{"compound": "InGaSbBr", "space_group": "P3m1", "method": "rev-vdW-DF2", "energy of formation [eV/atom]": -0.2}
{"compound": "witherite (barium carbonate)", "measured": "formation enthalpy = -1216.3 kJ/mol, or -2.5212 eV/atom (witherite, 298 K)", "method": "r²SCAN", "energy of formation [eV/atom]": -2.5}
{"compound": "Sn4OSe3", "space_group": "Pmn21", "method": "r2SCAN+rVV10", "energy of formation [eV/atom]": -0.6}
{"compound": "D022 tantalum trialuminide", "system": "biaxially strained by -3.6% in the (110) plane", "method": "PET-OMAD-S (machine-learned potential)", "lowest optical phonon at the zone centre (negative if imaginary) [cm⁻¹]": 183.9}
{"compound": "AlB₅CuTi₂", "space_group": "#63", "system": "without spin polarization", "method": "r²SCAN", "bulk modulus [GPa]": 223}
{"compound": "Fe₃Pt", "space_group": "#225", "measured": "Fe0.75Pt0.25 (Pm-3m): saturation moment per atom = 2.15 μB; Fe3Pt (ordered fcc, Pm-3m): ordered moment = 2.7 μB (for Fe)", "method": "GGA-PBE", "largest atomic moment [μB]": 2.90, "magnetisation [T]": 1.98, "size of the spin polarisation at Fermi level [%]": 56, "lead of parallel spins over the best other order [meV per magnetic atom]": 109}
{"compound": "BMgNiRh₂", "space_group": "#127", "method": "r²SCAN", "volume [Å³/atom]": 12}
{"compound": "calcite-type SrCO3", "space_group": "R-3c", "method": "r²SCAN", "theoretical band gap [eV]": 5.3}
{"compound": "silver aluminum ditelluride", "space_group": "#122", "system": "biaxially strained by +1.5% in the (001) plane", "method": "LDA", "hole mass (harmonic mean over directions) [m_e]": 0.205}
{"compound": "cubic double perovskite AgBa₂IO₆", "method": "HSE06 under pressure (with r2SCAN+rVV10's cells and pressures)", "least direct HSE06 gap's slope with the logarithm of the volume [eV]": 2.87}
{"compound": "Bi₃Nb₂Ta", "space_group": "#67", "method": "GGA-PBE", "energy of formation [eV/atom]": 0.0}
{"compound": "K7LiS4", "space_group": "P-43m", "method": "GGA-PBEsol", "theoretical band gap [eV]": 2.3}
{"compound": "Ru₃ScSi₂", "space_group": "#191", "method": "r2SCAN+rVV10", "density [g/cm³]": 7.32, "cohesive energy [eV/atom]": 6.21, "states at Fermi level [per eV per atom]": 0.63}
{"compound": "Al₂CNZr₄", "space_group": "#164", "method": "PET-MAD-S 1.6 (machine-learned potential)", "shear modulus (Hill average) [GPa]": 97.26, "Young's modulus (Hill average) [GPa]": 231.4, "elastic constant C11 [GPa]": 258.4, "elastic constant C12 [GPa]": 57.27, "elastic constant C13 [GPa]": 66.00, "elastic constant C33 [GPa]": 223.7}
{"compound": "Ac₂Pm₃S₄", "space_group": "#164", "method": "r2SCAN+rVV10", "density [g/cm³]": 6.90, "energy above competing phases [meV/atom]": 38, "states at Fermi level [per eV per atom]": 0.48}
{"compound": "B₂LiNi₃", "space_group": "#66", "method": "GGA-PBE", "net moment [μB/atom]": 0.0}
{"compound": "GdIn₄Pd₅", "space_group": "#83", "method": "r²SCAN", "volume [Å³/atom]": 18}
{"compound": "GeLaY₂", "space_group": "#63", "method": "r²SCAN", "largest atomic moment [μB]": 0.31, "magnetisation [T]": 0.22, "size of the spin polarisation at Fermi level [%]": 6, "lead of parallel spins over the best other order [meV per magnetic atom]": 12}
{"compound": "AuRbS₃", "space_group": "#15", "method": "HSE06", "theoretical least direct gap [eV]": 2.95}
{"compound": "2H-lanthanum(II) bromide", "system": "compare: mixture", "measured": "volume = 33.71 Å³/atom (diffraction)", "method": "RPBE", "volume in RPBE [Å³ per atom]": 43.68, "formation energy in RPBE [eV per atom]": -1.812, "largest moment on an atom in RPBE [μB]": 0.37}
{"compound": "CuGaMg₂S₄", "space_group": "#31", "method": "r2SCAN+rVV10", "volume [Å³/atom]": 20}
{"compound": "defect chalcopyrite mercury gallium sulfide", "method": "r2SCANh", "energy of formation [eV/atom]": -0.7}
{"compound": "CHf₂Ru", "space_group": "#194", "method": "MACE-MPA-0 (machine-learned potential)", "elastic constant C44 [GPa]": 51.74, "Poisson's ratio (Hill average)": 0.305, "longitudinal speed of sound in a polycrystal [km/s]": 4.522, "transverse speed of sound in a polycrystal [km/s]": 2.395, "elastic Debye temperature [K]": 321.9}
{"compound": "Cl₃FK₄", "space_group": "#221", "method": "LDA", "energy of formation [eV/atom]": -2.3}